DFT results

AlFe₂B₂ MAB phase, +2.4% [100] uniaxial strain
functional: MS-PBEl
net moment: 0.6 μB/atom
experimental value: AlFe2B2 (Cmmm): net moment 0.48 μB/atom (at 2 K, by magnetometry, on a single crystal)

NaZr2TiF11 (space group C2/m)
functional: r2SCAN+U
net moment: 0.1 μB/atom